Calculated properties

Ti3Co2Al3 (P-62m), neutral Ti-on-Al antisite defect, 24-atom cell, from the pure elements
functional: MACE-MPA-0 (machine-learned potential)
defect formation energy: 1.0 eV

F-43m GaP(110) on I-42d AgAlS2(110)
functional: r2SCAN+rVV10
remark: this method missed its lab check
hole barrier from GaP into AgAlS2: 0.83 eV
electron barrier from AgAlS2 into GaP: 0.08 eV

MgTaIr2 (I4/mmm), (101) slab, outermost layer Mg, subsurface Ir and, on the other side, outermost layer Ir, subsurface Ta
functional: r²SCAN
mean specific surface energy: 2.42 J/m2
isotropic part of the mean tensile surface stress: 3.4 N/m

D03 Cu3Al, -0.75% uniaxial strain along [111]
functional: r²SCAN
length of lattice vector a: 5.773 Å
volumetric mass density: 7.513 g/cc
average nearest-neighbour interatomic distance: 2.485 Å
minimum first-shell coordination distance d_min of Cu: 2.485 Å
longest Cu–X distance (X = first-shell neighbor): 2.505 Å
mean transverse strain ε_trans: 0.137 %
expt.: unstrained Cu3Al (DO_3, Fm-3m): a = 5.84 Å

Pt3In (I4/mmm)
functional: r²SCAN
real permittivity ε′ at 633 nm: -8.6
imaginary relative permittivity (2nk) at 633 nm: 32

La2NiPuO8 (P-1)
functional: r2SCAN+U
site-resolved magnetic moment (Ni): 0.89 Bohr magnetons
site-resolved magnetic moment (Pu): 1.03 Bohr magnetons

Ti2FeIr2CuGa2 (P-4m2), -0.5% biaxial strain in the (001) plane
functional: r²SCAN
magnetic moment per atom: 0.2 Bohr magnetons per atom

CaPbTe2 (P4/mmm)
functional: vdW-DF3-opt2
electron effective mass m*: 0.13 m_0

IrOs2O6 (P4_2/mnm)
functional: r²SCAN
remark: the magnetic order is undecided
largest local moment: 0.29 Bohr magnetons
magnetisation μ0M: 0.00 T
Fermi-level spin polarization magnitude: 0.00 %
energetic preference for ferromagnetism over the lowest-lying alternative ordering: -4 meV per magnetic atom

Ga4Al3Sb7 (R3), neutral Cu interstitial, 28-atom cell, from the pure elements
functional: GGA-PBEsol
defect formation energy: 1.6 eV

Na3Cd5 (I-4m2)
functional: r2SCAN+rVV10
shear modulus μ: 15 GPa
Young's modulus (Y): 40 GPa

CaLa2GeO (P4/mmm), on the lattice of CaLa2SnO
functional: HSE
electronic density of states near the Fermi level (within about 0.2 eV): 0.699 states/eV per atom

InN (indium(III) nitride) (Pbam), temperature: 300
functional: Boltzmann equation in PET-MAD, on a structure that the potential relaxed and DFT didn't
remark: without scattering by electrons
lattice contribution to the thermal conductivity along b at 300 K (Boltzmann transport, ML interatomic potential): 52.96 W/(m K)
lattice thermal conductivity along the c axis at 300 K (BTE, MLIP): 68.85 W/(m K)
expt.: InN (P63mc): thermal conductivity 1.2 W/(cm K)

NdCuSi (P4/nmm)
functional: GGA-PBEsol
V/N: 19 Å³/atom
expt.: NdCuSi (P63/mmc): volume 20.01 Å³/atom (diffraction)

Sr2Mn3As2O2 (I4/mmm)
functional: r²SCAN
magnetic moment per atom: 0.0 Bohr magnetons per atom

LaCuSn2 (Cmcm)
functional: r²SCAN
real permittivity ε′ at 633 nm: -2.1
imaginary relative permittivity (2nk) at 633 nm: 20

SrRhIrO6 (P312)
functional: r²SCAN
shear modulus μ: 40.0 GPa
Young's modulus (Y): 106 GPa
Poisson coefficient: 0.33
volumetric mass density: 6.35 g/cc
bulk modulus: 93.4 GPa
universal anisotropy index A^U: 0.82

NbAs(001)/MgF2(100) contact
functional: r2SCAN+rVV10 with HSE06 band edges
remark: this method failed a lab check: a barrier's change between two metals on one substrate
barrier height ΦBp: 7.37 eV

rutile (titania), O vacancy paired with a Ti vacancy
functional: HSE
remark: sensitive to the host's soft mode; the host may rearrange around v_O–v_Ti(+1); the host may rearrange around v_Ti(-1)
binding energy ((V_O–V_Ti)^• formed from V_O^•• + V_Ti′, > 0 is attractive): 1.37 eV

C9H6Cl2N2S (P2_1/c)
functional: r2SCAN+rVV10
enthalpy of formation: 0.0 eV per atom

Mg2VO4 (I4_1/amd)
functional: r2SCAN+U
site-resolved magnetic moment (V): 0.76 Bohr magnetons

Pb5S2I6 (C2/m)
functional: B3LYP
remark: it relaxed far from the starting structure
computed direct band gap: 3.15 eV
expt.: optical gap 2.0 eV (approximate value, reflection spectra)

CaAlSiO4F (C2/c)
functional: r²SCAN
r2SCAN electronic dielectric constant: 2.78

BaFe2TiO6 (Cm)
functional: r2SCAN+U
computed direct band gap: 1.01 eV

BaSi2 (P4332)
functional: SG4
wavenumber of the lowest-lying optical phonon at the Brillouin zone centre (negative if imaginary): 56.18 cm⁻¹

FeGeTe3 (C2/m)
functional: r2SCAN+rVV10
volumetric mass density: 6.09 g/cc
formation energy with respect to competing phases: 139 meV/atom
cohesive energy of the solid: 3.25 eV per atom
total DOS at the Fermi energy: 0.39 per eV per atom

FrAcF4 (P4/mmm)
functional: r²SCAN
EFG Vzz (Fr): -43.7 ×10²¹ V/m²
EFG asymmetry (Fr): 0.00
EFG Vzz (Ac): 17.9 ×10²¹ V/m²
EFG asymmetry (Ac): 0.00
EFG Vzz (F): 1.87 ×10²¹ V/m²
EFG asymmetry (F): 0.89

InAsSe3 (Cmc2_1), Sn replacing As
functional: DD-RSH-CAM
remark: further charges may be stable
charge-state transition level (1+/1-) referenced to the VBM: 0.79 eV
charge-state transition level (1+/1-) under the CBM: 0.46 eV

Rh5Cu5B2 (F-43m)
functional: r²SCAN
real permittivity ε′ at 633 nm: -5.9
imaginary relative permittivity (2nk) at 633 nm: 23

BiTiNbO6 (P1)
functional: r²SCAN
average Bi Bader charge: 2.08 e
average Ti Bader charge: 2.33 e
average Nb Bader charge: 2.85 e
average O Bader charge: -1.21 e

Tl5Br4Cl (Immm)
functional: r2SCAN+rVV10
me* along a: 0.33 m_0
effective mass of electrons along the crystallographic c axis: 0.34 m_0
electron effective mass along the b axis: 0.35 m_0

TiPdAg2 (P4mm)
functional: r²SCAN
plasma frequency: 3.95 eV
rms band velocity at the Fermi level: 4.04 ×10⁵ m/s
λ × ρ0: 14.2 ×10⁻¹⁶ Ω m²
ħω_p,min: 3.92 eV
maximum Drude plasma frequency: 4.01 eV
resistivity scaling figure of merit ρλ for the best axis: 13.3 ×10⁻¹⁶ Ω m²